Simulation summary

With DFT-r2SCAN, we obtain for monoclinic Sr8MgCu2 in C2/m an atomic volume of 41.3 Å^3/atom. Calculations on BaLaTi2N5 in P4/mmm with SevenNet-l3i5 (machine-learned potential) yield an atomic volume of 14.4 Å^3/atom. Calculations on orthorhombic ordered Ba0.5Ca0.5Ag in Pmma with DFT-r2SCAN yield an atomic volume of 31.7 Å^3/atom. With rVV10, we obtain for monoclinic PtS2Cl2 in C2/m an atomic volume of 21.3 Å^3/atom. Calculations on monoclinic Ta2NiTe6 in C2/m with r2SCAN+rVV10 yield an atomic volume of 27.1 Å^3/atom. As measured, ScIr (Pm-3m) has a volume of 16.48 Å³/atom (diffraction). With r2SCAN+D4, we obtain for CsCl-type ScIr an atomic volume of 16.4 Å^3/atom. With DFT-PBEsol, we obtain for tetragonal Ta5WMn4 in P4/mmm (at 3 GPa) an atomic volume of 14.3 Å^3/atom. With DFT-r2SCAN, we obtain for trigonal Ba3SnGe2O8 in P-3m1 an atomic volume of 16.8 Å^3/atom. With DFT-r2SCAN, we obtain for monoclinic TlBiW2O8 in C2/c an atomic volume of 13.9 Å^3/atom. With DFT-PBEsol, we obtain for NbCuSe2 in P63mc an atomic volume of 18.3 Å^3/atom. With WC, we obtain for CaLa2Mg in P4/mmm an atomic volume of 33.8 Å^3/atom. With SevenNet-0 (machine-learned potential), we obtain for orthorhombic AlB2P2As in Imm2 (at 7.5 GPa) (remark: doubtful: it relaxed to a cell whose proportions differ from the given one's by over 8%) an atomic volume of 13.9 Å^3/atom. With SevenNet-0 (machine-learned potential), we obtain for CdMnTe2 in Cm (+1% biaxial strain in the (001) plane) an atomic volume of 34.5 Å^3/atom. With DFT-PBEsol, we obtain for trigonal Ru2AlSi2 in P-3m1 an atomic volume of 14.2 Å^3/atom. With DFT-PBEsol, we obtain for triclinic Ag5Al4 in P-1 (-1.5% uniaxial strain along [001]) an atomic volume of 16.1 Å^3/atom. Calculations on monoclinic TiZr2S5Se in Cm with r2SCAN+D3(BJ) yield an atomic volume of 22.0 Å^3/atom.